Computed values

crystal & symmetry & case & theory & remark & result & expt. \\
\hline
MnCdZn$_2$ & I4/mmm, tetragonal & - & PBEsol & - & calculated bandgap energy 0.00 eV & - \\
Sr3Ir4Al4 & I-43m & 193Ir Mössbauer spectrum & r2SCAN & - & δ$_{IS}$ (Ir, rel. to Ir metal) 0.47 mm/s & - \\
CoTi$_2$S$_4$ & Fd-3m, cubic & - & r2SCAN & - & real permittivity ε′ at 633 nm 5.2; ε$_2$ at 633 nm 6.6 & - \\
GaAs/In$_{0.125}$Al$_{0.5625}$Ga$_{0.3125}$As interface on a (001) GaAs substrate & - & - & HSE06 with spin–orbit coupling & - & band offset CBM(In$_{0.125}$Al$_{0.5625}$Ga$_{0.3125}$As) − CBM(GaAs) 0.301 eV; band offset VBM(GaAs) − VBM(In$_{0.125}$Al$_{0.5625}$Ga$_{0.3125}$As) 0.259 eV; calculated energy gap of GaAs 1.304 eV; calculated energy gap of In$_{0.125}$Al$_{0.5625}$Ga$_{0.3125}$As 1.864 eV & - \\
FeCo$_3$ & I4/mmm, tetragonal & - & r2SCAN & - & bare Drude plasma energy 7.18 eV; smallest eigenvalue of the unscreened plasma frequency tensor 6.91 eV; lowest-energy plasmon 12.10 eV; Q$_{LSP}$ (−ε′/ε″) at 633 nm 0.31; solar absorptivity of the opaque material 32 %; visible light transmission (VLT) through a 10 nm film 20 % & - \\
La4PtTe3 & Cmmm & - & HSE06 & - & calculated bandgap energy 0.00 eV & - \\
K$_2$ZnTe$_2$ & Ibam, orthorhombic & - & r²SCAN+rVV10 & - & average atomic basin volume of potassium from Bader analysis 23.4 Å3; average atomic basin volume of zinc from Bader analysis 15.8 Å3; average atomic basin volume of tellurium from Bader analysis 55.5 Å3 & - \\
Al$_4$ZnGa & P4/mmm, tetragonal & - & HSE12+SOC & - & calculated bandgap energy 0.00 eV & - \\
C$_{15}$H$_{19}$CoO & P-1, triclinic & - & r²SCAN+rVV10 shifted to the HSE06 gap & - & photon energy at which the direct absorption coefficient reaches 1 μm⁻¹ 3.88 eV; calculated optical absorption onset relative to E$_g$ 0.02 eV; photon energy at which the direct absorption coefficient reaches 10 μm⁻¹ 3.90 eV; linear absorption coefficient (direct transitions, 589 nm) 0.00 per μm; ideal solar cell efficiency η (thickness L = 0.5 μm, direct absorption) 0.1 % & - \\
Ba$_2$Au$_{15}$In$_2$ & R-3m, rhombohedral & - & r2SCAN & - & N(E$_F$) 0.40 per eV per atom & - \\
TaNbO$_2$N$_2$ & C2/m, monoclinic & evaluated at temperature T = 300 K & r2SCAN & - & κ$_L$ along a 6.3 W m⁻¹ K⁻¹; b-axis lattice thermal conductivity 12 W m⁻¹ K⁻¹; phonon thermal conductivity parallel to c 6.0 W m⁻¹ K⁻¹ & - \\
zinc-blende lead telluride & - & - & HSE06 & - & mean atomic volume 48.4 Å³ per atom & PbTe (Fm-3m): volume 33.60 Å³/atom (diffraction) \\
chalcopyrite BeSnP$_2$ & - & (112) surface & r2SCAN & may be polar & surface energy σ 1.01 J m⁻² & - \\
LaNi$_4$Zn$_8$ & I4/mmm, tetragonal & - & r2SCAN & - & shear modulus G 37 GPa; Young's modulus (Y) 99 GPa & - \\
a-Si$_{42.86}$N$_{57.14}$ & - & interstitial F atom & HSE06 & this method missed its lab check in oxides; a learned potential made the glass; only 2 of 6 sites gave a value & σ of the vertical level E − E$_V$ over sites, q = 0 → -1 0.08 eV & - \\
Ti$_6$MnRh$_5$ & Cmmm, orthorhombic & - & r2SCAN & - & mean local plus induced spin moment per Mn atom 0.41 Bohr magnetons & - \\